When cubic Y10Mn13C18 (I-43m, #217) is calculated with r2SCAN meta-GGA, the magnetization M is 0.12 Bohr magnetons per atom.
When triclinic BaPu2Cl8 (P-1, #2) is calculated with r2SCAN+rVV10, the magnetization M is 0.91 Bohr magnetons per atom.
As measured, GdTiO3 (Pnma) has a saturation moment per atom of 1.216 μB (single crystal, 5 K, vibrating-sample magnetometry at 9 T). When orthorhombic GdTiO3 (Pnma, #62) is calculated with r2SCAN meta-GGA, the magnetization M is 1.20 Bohr magnetons per atom.
We ran GGA-PBEsol on cubic ZrRuCoGe (F-43m, #216) and found that its magnetization M is 0.25 Bohr magnetons per atom.
We ran r2SCAN+rVV10 on trigonal TiPt3S6Te2 (P3m1, #156) and found that its magnetization M is 0.04 Bohr magnetons per atom.
We ran HSE06+D3 on monoclinic ordered GaSe0.75S0.25 (P2/m, #10) and found that its magnetization M is 0.00 Bohr magnetons per atom.
When SrPdFeAs2 (F222) (+0.8% uniaxial strain along [001]) is calculated with r2SCAN meta-GGA, the magnetization M is 0.00 Bohr magnetons per atom.
When tetragonal Hf2CrNi (P4/mmm, #123) is calculated with GGA-PBEsol, the magnetization M is 0.13 Bohr magnetons per atom.